Calculated properties

[RS-DDH] tetragonal SrTiO3 [I4/mcm], Si substituting for O (4-fold site), 1 in 24: calculated largest energy gap near the Fermi level = 1.794 eV, calculated E_LUMO − E_HOMO = 1.794 eV, total spin moment per cell = 2 Bohr magnetons, largest local magnetic moment (spin contribution) = 0.654 Bohr magnetons [measured: undoped SrTiO3 (perovskite, I4/mcm): band gap = 3.22 eV (single crystal, 8 K, photoluminescence)]
[HSE06] tetragonal NiBa₃N₂O [P4/mmm], P-for-O substitution (PO), 1/4 substitution: calculated largest energy gap near the Fermi level = 1.302 eV, calculated E_LUMO − E_HOMO = 0.000 eV, total spin moment per cell = 7 Bohr magnetons, largest local magnetic moment (spin contribution) = 1.211 Bohr magnetons
[rVV10] trigonal Pb₂GeBr₆ [P-31m]: calculated largest energy gap near the Fermi level = 2.038 eV, calculated E_LUMO − E_HOMO = 2.038 eV
[vdW-DF3-opt2] InGeO3 [P-31m], As substituting for Ge, 1 in 6: calculated largest energy gap near the Fermi level = 0.721 eV, calculated E_LUMO − E_HOMO = 0.000 eV
[HSE12s] ScSbSe₂Te, two-dimensional crystal: calculated largest energy gap near the Fermi level = 1.527 eV, calculated E_LUMO − E_HOMO = 1.527 eV
[LDA] monoclinic Sn₂Pb₅Se₂Te₅ [Cm], Sb-for-Pb substitution (SbPb) (site 5 of 5), 1/15 substitution: calculated largest energy gap near the Fermi level = 0.265 eV, calculated E_LUMO − E_HOMO = 0.000 eV
[MS0] NaGaO2 [I-42d]: calculated largest energy gap near the Fermi level = 3.247 eV, calculated E_LUMO − E_HOMO = 3.247 eV
[sX-LDA] rhombohedral IrMg₃O₆ [R-3], Os-for-Ir substitution (OsIr) (site 2 of 2), 1/4 substitution (remark: not the ground state; doubtful): calculated largest energy gap near the Fermi level = 0.867 eV, calculated E_LUMO − E_HOMO = 0.867 eV, total spin moment per cell = 5 Bohr magnetons, largest local magnetic moment (spin contribution) = 1.939 Bohr magnetons
[r²SCAN] hexagonal NbCo₃Li₂O₈ [P6₃mc]: calculated largest energy gap near the Fermi level = 1.337 eV, calculated E_LUMO − E_HOMO = 1.337 eV
[HSE06] sillimanite (Al₂SiO₅), Bi-for-Si substitution (BiSi), 1/4 substitution: calculated largest energy gap near the Fermi level = 3.101 eV, calculated E_LUMO − E_HOMO = 1.577 eV, total spin moment per cell = 1 Bohr magnetons, largest local magnetic moment (spin contribution) = 0.377 Bohr magnetons [measured: undoped Al2SiO5 (Pnma): band gap = 9.1 eV (single crystal, XPS valence edge plus core-level electron energy loss onset)]
[HSE06] orthorhombic Al₃As₂Sb [Pmn2₁], Zn-for-Al substitution (ZnAl) (next to 4 As), 4.17% Zn doping: calculated largest energy gap near the Fermi level = 1.272 eV, calculated E_LUMO − E_HOMO = 0.000 eV
[PBEsol+D3(BJ)] cubic GaP, Se-for-Ga substitution (SeGa), 1/16 substitution: calculated largest energy gap near the Fermi level = 0.481 eV, calculated E_LUMO − E_HOMO = 0.169 eV [measured: undoped GaP (zincblende, F-43m): band gap = 2.3 eV (300 K)]
[HSEsol] orthorhombic ordered Mg₀.₂₅Cd₀.₂₅Zn₀.₅Te [Amm2], Hg-for-Zn substitution (HgZn), 1/8 substitution: calculated largest energy gap near the Fermi level = 1.762 eV, calculated E_LUMO − E_HOMO = 1.762 eV
[HSE06] spinel CdIn2O4 [Fd-3m], Ga substituting for In, 12.5% Ga: calculated largest energy gap near the Fermi level = 2.558 eV, calculated E_LUMO − E_HOMO = 2.558 eV
[HSE06] rhombohedral VSc₃O₆ [R-3], Ti-for-vanadium substitution (Ti_V) (site 2 of 2), 1/4 substitution: calculated largest energy gap near the Fermi level = 1.951 eV, calculated E_LUMO − E_HOMO = 1.171 eV, total spin moment per cell = 7 Bohr magnetons, largest local magnetic moment (spin contribution) = 2.565 Bohr magnetons
[HSE06] tetragonal HgLi₂Br₄ [P-42m]: calculated largest energy gap near the Fermi level = 3.360 eV, calculated E_LUMO − E_HOMO = 3.360 eV